{"compound": "Ba2CuAs3", "space_group": "Fmmm, No. 69", "method": "HSE06", "calculated band gap [eV]": 0.00}
{"compound": "LiAgIn2Se4", "space_group": "I-4, No. 82", "system": "ε_biax = +1% in the (100) plane", "method": "TASK", "calculated band gap [eV]": 1.99}
{"compound": "BaCu3InS4", "space_group": "Ama2, No. 40", "method": "AM05", "calculated band gap [eV]": 0.87, "measured": "band gap = 2.02 eV (UV-vis diffuse reflectance)"}
{"compound": "In2AlP2As", "space_group": "P3m1, No. 156", "system": "(0001) plane strained biaxially by -4.5%, remaining dimensions unchanged", "method": "LDA (VWN)", "calculated band gap [eV]": 1.06}